DFT results

r2SCAN meta-GGA run on Ca₃Ag₂Sn₃ (#63) finished: formation energy relative to the convex hull = 29 meV per atom, cohesive energy (E_coh) = 3.30 eV atom⁻¹, DOS(EF) = 0.38 per eV per atom, unenhanced Sommerfeld coefficient γ = 7.12 mJ/(mol K²), calculated density = 5.49 g/cm3, formation energy E_f calculated with spin–orbit coupling (SOC) = -0.585 eV atom⁻¹
PBEsol+DMFT run on Hf₂Co₆B (#225), biaxially strained by +1.5% in the (001) plane finished: Sommerfeld constant = 34.200 mJ/(mol K²)
r2SCAN, harmonic run on Li₄YAs₂ (#166) finished: first phonon band gap edge ratio from r2SCAN (upper/lower, 1 when there is no gap) = 1.14, phonon zero-point energy computed with the r2SCAN functional = 48.0 meV per atom, DFT (r2SCAN) vibrational entropy at T = 298 K = 176.4 J/(mol K)
harmonic phonons (r2SCAN+U, with PBEsol+U's Born charges) run on Ni3Mo2O6 (C2/m) finished: upper limit over lower limit of the lowest-frequency gap in the r2SCAN+U phonon spectrum (set to 1 without a gap) = 1.2, zero-point energy (r2SCAN+U) = 62.6 meV per atom, vibrational entropy at 298 K (r2SCAN+U) = 206 J/(mol K), r2SCAN+U harmonic constant-volume heat capacity at 298 K = 217 J/(mol K), volumetric specific heat at 298 K from r2SCAN+U harmonic phonons = 3.06 MJ/(m³·K)
PBEsol+DMFT run on Y₄Co₂Ni₆SiGe₇ (#121) finished: Sommerfeld constant = 46.10 mJ/(mol K²)
r2SCAN meta-GGA run on Ti₃NbAu₂C₂ (#156) finished: formation energy relative to the convex hull = 39 meV per atom, cohesive energy (E_coh) = 5.99 eV atom⁻¹, DOS(EF) = 0.71 per eV per atom, unenhanced Sommerfeld coefficient γ = 13.44 mJ/(mol K²), calculated density = 9.62 g/cm3, formation energy E_f calculated with spin–orbit coupling (SOC) = -0.690 eV atom⁻¹
r2SCAN meta-GGA run on MgCuAl (#38) finished: formation energy relative to the convex hull = 51 meV per atom, cohesive energy (E_coh) = 3.23 eV atom⁻¹, DOS(EF) = 0.25 per eV per atom, unenhanced Sommerfeld coefficient γ = 1.74 mJ/(mol K²), calculated density = 4.04 g/cm3
r2SCAN+rVV10 run on LaYC (#59) finished: formation energy relative to the convex hull = 31 meV per atom, cohesive energy (E_coh) = 5.72 eV atom⁻¹, DOS(EF) = 0.73 per eV per atom, unenhanced Sommerfeld coefficient γ = 5.16 mJ/(mol K²), calculated density = 5.22 g/cm3
PBEsol+DMFT run on BaCo₂Si (#194), biaxially strained by -2.4% in the (0001) plane finished: Sommerfeld constant = 15.572 mJ/(mol K²)
PET-OMAD-S (machine-learned potential) run on SrLaAgIn (#216) finished: softest optical mode frequency at q = 0 (negative if unstable) = 56.54 cm-1, average linear CTE at 300 K = 17.18 10⁻⁶/K, macroscopic Grüneisen parameter at 300 K = 1.543, CP(T = 300 K) = 100.76 J/(mol K), S_298.15 = 206.84 J/(mol K)
PBEsol+DMFT run on NiSi (#14) finished: Sommerfeld constant = 2.018 mJ/(mol K²); vs measured: NiSi (Pnma): Sommerfeld coefficient = 1.73 mJ/(mol K²)
r2SCAN meta-GGA run on Ba2Pt2Sn (C2/c) finished: formation energy relative to the convex hull = 49 meV per atom, cohesive energy (E_coh) = 4.62 eV atom⁻¹, DOS(EF) = 0.63 per eV per atom, unenhanced Sommerfeld coefficient γ = 7.45 mJ/(mol K²), calculated density = 9.46 g/cm3, formation energy E_f calculated with spin–orbit coupling (SOC) = -0.850 eV atom⁻¹
r2SCAN meta-GGA run on PbCuP2O7 (P21/c) finished: S_vib(50 K) = 23 J/(mol K), S_vib(100 K) = 67 J/(mol K), S_vib(200 K) = 147 J/(mol K), S_vib(298 K) = 214 J/(mol K), S_vib(600 K) = 364 J/(mol K), S_vib(1000 K) = 492 J/(mol K)
r2SCAN meta-GGA run on CaLa3C (P21/c) finished: formation energy relative to the convex hull = 56 meV per atom, cohesive energy (E_coh) = 4.38 eV atom⁻¹, DOS(EF) = 0.65 per eV per atom, unenhanced Sommerfeld coefficient γ = 7.60 mJ/(mol K²), calculated density = 4.65 g/cm3
PBEsol+DMFT run on Co₂CdSi (#65) finished: Sommerfeld constant = 8.932 mJ/(mol K²)
r2SCAN meta-GGA run on Sr₂ZnCoO₂Se₂ (#156) finished: CV,m at 50 K = 56.0 J/(mol K), CV,m at 100 K = 114.4 J/(mol K), CV,m at 200 K = 162.4 J/(mol K), CV,m at 298 K = 180.0 J/(mol K), CV,m at 600 K = 193.6 J/(mol K), CV,m at 1000 K = 197.6 J/(mol K)
r2SCAN meta-GGA run on Nb2MnNi9 (P4/mmm) finished: formation energy relative to the convex hull = 36 meV per atom, cohesive energy (E_coh) = 5.05 eV atom⁻¹, DOS(EF) = 0.26 per eV per atom, unenhanced Sommerfeld coefficient γ = 7.3 mJ/(mol K²), calculated density = 9.01 g/cm3
r2SCAN, harmonic, at constant volume run on ThCuAsSe (#14), element: Cu finished: harmonic heat capacity CV at 298 K (r2SCAN) = 96.0 J/(mol K)
r2SCAN meta-GGA run on RbBa(CO₃)₂ (#15) finished: formation energy relative to the convex hull = 73 meV per atom, cohesive energy (E_coh) = 5.45 eV atom⁻¹, DOS(EF) = 0.53 per eV per atom, unenhanced Sommerfeld coefficient γ = 12.5 mJ/(mol K²), calculated density = 3.28 g/cm3
r2SCAN meta-GGA run on EuIr₃Ge₇ (#167) finished: formation energy relative to the convex hull = 0.0 meV per atom, cohesive energy (E_coh) = 5.06 eV atom⁻¹, DOS(EF) = 0.33 per eV per atom, unenhanced Sommerfeld coefficient γ = 8.5 mJ/(mol K²), calculated density = 10.93 g/cm3, formation energy E_f calculated with spin–orbit coupling (SOC) = -0.438 eV atom⁻¹
r2SCAN+rVV10 run on FrYbCdTe₃ (#63) finished: formation energy relative to the convex hull = 16 meV per atom, DOS(EF) = 0.67 per eV per atom, unenhanced Sommerfeld coefficient γ = 9.42 mJ/(mol K²), calculated density = 6.59 g/cm3, formation energy E_f calculated with spin–orbit coupling (SOC) = -1.181 eV atom⁻¹
r2SCAN meta-GGA run on Sc₃CSe (#11) finished: formation energy relative to the convex hull = 74 meV per atom, cohesive energy (E_coh) = 5.49 eV atom⁻¹, DOS(EF) = 0.45 per eV per atom, unenhanced Sommerfeld coefficient γ = 5.30 mJ/(mol K²), calculated density = 4.10 g/cm3
PBEsol+DMFT run on D019 Co₃Pt, (0001) surface plane, 4.1 Å thick film finished: Sommerfeld constant = 115.32 mJ/(mol K²)
r2SCAN meta-GGA run on Ti₂NiZn₂ (#129) finished: formation energy relative to the convex hull = 74 meV per atom, cohesive energy (E_coh) = 3.66 eV atom⁻¹, DOS(EF) = 0.54 per eV per atom, unenhanced Sommerfeld coefficient γ = 6.40 mJ/(mol K²), calculated density = 6.67 g/cm3